monoclinic CuGaTeSe (space group No. 9), gallium monovacancy, at the defect's most favorable μ limit; r²SCAN+rVV10 with HSE06 band edges (remark: further charges may be stable); formation energy E_f of the defect with charge 0 for a Fermi level at the top of the valence band: 2.37 eV; formation energy E_f of the defect with charge -1 for a Fermi level at the top of the valence band: 2.40 eV; formation energy E_f of the defect with charge -2 for a Fermi level at the top of the valence band: 2.68 eV; formation energy E_f of the defect with charge -3 for a Fermi level at the top of the valence band: 3.26 eV
CsYBe2F8 (space group R32); r2SCAN meta-GGA; atomic volume: 16.1 Å³/atom
tetragonal Rb3Ta(O2)4 (space group No. 121), n-type conduction; r²SCAN + SOC; maximum power factor divided by relaxation time at 300 K: 11 ×10¹⁰ W/(m K² s); maximum power factor divided by relaxation time at 600 K: 22 ×10¹⁰ W/(m K² s); maximum power factor divided by relaxation time at 900 K: 27 ×10¹⁰ W/(m K² s)
orthorhombic KBiHg2F8 (space group No. 47); r2SCAN meta-GGA; atomic volume: 15.3 Å³/atom
tetragonal Cr5Ge3 (space group No. 140), T = 600 K; r2SCAN meta-GGA; frequency at 50% cumulative lattice thermal conductivity: 69 cm^-1; frequency at 90% cumulative lattice thermal conductivity: 195 cm^-1
filled skutterudite YFe4P12; r2SCAN meta-GGA; electronic DOS in a window of about ±0.4 eV centered on the Fermi energy: 0.524 states/eV per atom
hexagonal CsTaCl3 (space group No. 194); PET-OMat-S (machine-learned potential) (remark: without LO-TO splitting); maximum zone-center phonon frequency (no LO-TO splitting): 306 cm^-1
monoclinic BiO2 (space group No. 15); r2SCAN meta-GGA; dE_g/dT due to thermal expansion at 300 K: -0.09 meV/K; lattice expansion contribution to the zero-point renormalization of the band gap: -30 meV; lattice-expansion term of the band-gap renormalisation at 300 K: -45 meV
Ba4NpZr3O12 (space group Im-3m); r2SCAN meta-GGA; shortest Zr–O distance: 2.07 Å; shortest Np–O distance: 2.20 Å; shortest Ba–O distance: 3.01 Å
monoclinic Ba7PbMn6O20 (space group No. 8); r²SCAN+U; modulus of elasticity in shear: 51 GPa; E: 131 GPa
orthorhombic HfTaC2 (space group No. 59); DFT (PBEsol); elastic-constant Debye temperature T_D: 572.6 K
tetragonal MgZn2F6 (space group No. 136); HSE06 hybrid DFT; calculated E_g (direct): 7.36 eV; bandgap calculated with spin–orbit coupling (SOC): 6.96 eV
cubic VPt3 (space group No. 221); r2SCAN meta-GGA; mass density: 17.83 g cm⁻³; E_compound − E_competing phases: -22 meV per atom; atomisation energy per atom: 5.95 eV/atom; electronic DOS g(E_F): 0.95 per eV per atom
MgH2F6 (space group C2/c); r2SCAN meta-GGA; ΔE_hull: 16 meV per atom; atomisation energy per atom: 3.30 eV/atom; mass density: 2.46 g cm⁻³
rhombohedral Sc2Co3Pt (space group No. 166); r2SCAN meta-GGA; magnitude of the Sc spin magnetic moment with spin-orbit coupling: 0.35 Bohr magnetons; magnitude of the Co spin magnetic moment with spin-orbit coupling: 1.67 Bohr magnetons; total m_s (with SOC): 3.41 μB per formula unit
tetragonal BaGa3Al (space group No. 107); r2SCAN meta-GGA; atomic volume: 22.7 Å³/atom
monoclinic PtGe (space group No. 12); r2SCAN meta-GGA; mean Bader atomic volume of platinum: 20.2 Å³; mean Bader atomic volume of germanium: 13.8 Å³
monoclinic TiSnO3 (space group No. 11), vanadium-on-titanium substitution; r²SCAN+rVV10 with HSE06 band edges (remark: further charges may be stable); zero-phonon line for hole capture in charge state -1: 1.92 eV; lattice relaxation energy for hole capture by the -1 charge state: 0.85 eV; average vibrational quantum for hole capture by a center of charge -1: 73 meV; lower bound to the Huang-Rhys S factor for hole capture at a centre in charge state -1: 11.7; PL band maximum ħω_max for radiative capture of a VBM hole in charge state -1: 1.07 eV
tetragonal Y2CrPt3Si4 (space group No. 115); r2SCAN meta-GGA; orbital-resolved DOS at E_F for Y 4d (eV⁻¹ per Y atom): 0.42; orbital-resolved DOS at E_F for Cr 3d (eV⁻¹ per Cr atom): 0.49; orbital-resolved DOS at E_F for Pt 5d (eV⁻¹ per Pt atom): 0.14; orbital-resolved DOS at E_F for Si 3p (eV⁻¹ per Si atom): 0.19
monoclinic Bi2MgHfO6 (space group No. 14); r2SCAN meta-GGA; atomic volume: 12.9 Å³/atom
monoclinic Mg8RhZn2 (space group No. 12); r2SCAN meta-GGA; interband part of Im ε(ω) at a photon energy of 0.5 eV: 98; interband part of Im ε(ω) at a photon energy of 0.75 eV: 55; interband part of Im ε(ω) at a photon energy of 1 eV: 31; interband part of Im ε(ω) at a photon energy of 1.25 eV: 24; interband part of Im ε(ω) at a photon energy of 1.5 eV: 29; interband part of Im ε(ω) at a photon energy of 2 eV: 22
orthorhombic LaZrCu10 (space group No. 47); r2SCAN meta-GGA; free-carrier plasma energy without interband screening: 4.25 eV; minimum Drude plasma frequency over polarization directions: 3.52 eV; lowest plasmon frequency: 11.87 eV; localised surface plasmon Q factor (−ε_1/ε_2) for 633 nm light: 0.39; absorptance averaged over the solar spectrum in the opaque limit: 34 %; visible light transmittance of a 10 nm film: 33 %
(30-31)-oriented hexagonal Ni3ZnGa2 surface (space group No. 191), NM calculation; r2SCAN meta-GGA; WF: 4.49 eV
tetragonal Ti4IrAu (space group No. 123); r2SCAN meta-GGA; 11 component of the elastic stiffness tensor in Voigt notation: 288 GPa; 12 component of the elastic stiffness tensor in Voigt notation: 93.1 GPa; 13 component of the elastic stiffness tensor in Voigt notation: 137 GPa; 33 component of the elastic stiffness tensor in Voigt notation: 188 GPa; 44 component of the elastic stiffness tensor in Voigt notation: 107 GPa; 66 component of the elastic stiffness tensor in Voigt notation: 72.6 GPa
rhombohedral LaAuAl4Ge2 (space group No. 166); r2SCAN meta-GGA (remark: metallic, and in good metals electrons carry most of the heat); Pugh's ratio B/G: 1.70; speed of longitudinal sound waves: 5.18 km/s; speed of sound (transverse waves): 2.98 km/s; mean sound speed: 3.31 km/s; Debye temperature θ_D: 358 K; lower limit of lattice thermal conductivity: 0.82 W/(m·K)
tetragonal BaSrTi2O6(100) [perovskite (110)]/tetragonal HgCdTe2(100) [zincblende (110)]; r²SCAN+rVV10 with HSE06 band edges; ΔE_v (film relative to the substrate): -2.58 eV; ΔE_c (film relative to the substrate): 0.29 eV
Zr5Te4 (space group I4/m), (100) surface, ending in Te over Zr; r2SCAN meta-GGA; WF: 3.46 eV
tetragonal Ga2GeSe (space group No. 122); r2SCAN meta-GGA; strongest infrared line wavenumber: 184 cm^-1; intensity of the strongest infrared line: 202 km/mol; IR intensity summed over all modes: 762 km/mol; highest longitudinal-optic (LO) polar mode frequency: 302 cm^-1
tetragonal SrAu4Al4 (space group No. 87); r2SCAN meta-GGA; Fermi-level DOS including spin-orbit effects: 0.20 per eV per atom
Na3AcSb2Se6 (space group C2/m); HSE06 hybrid DFT; calculated band gap: 2.17 eV
triclinic Sn3PO4F3 (space group No. 1), nitrogen-on-oxygen substitution (1-fold site), sublattice concentration 1/12; r2SCAN meta-GGA; calculated largest gap near E_F: 2.633 eV; calculated energy separation between the highest filled and lowest empty states: 1.012 eV; vs measured: Sn3PO4F3 (R3): optical gap 4.31 eV (at room temperature, by diffuse reflectance, on a powder)
tetragonal ordered Mg0.5Zn0.5Se (space group No. 115), zinc monovacancy, at the defect's most favorable μ limit; r²SCAN+rVV10 with HSE06 band edges; formation energy with the Fermi level at midgap: 1.62 eV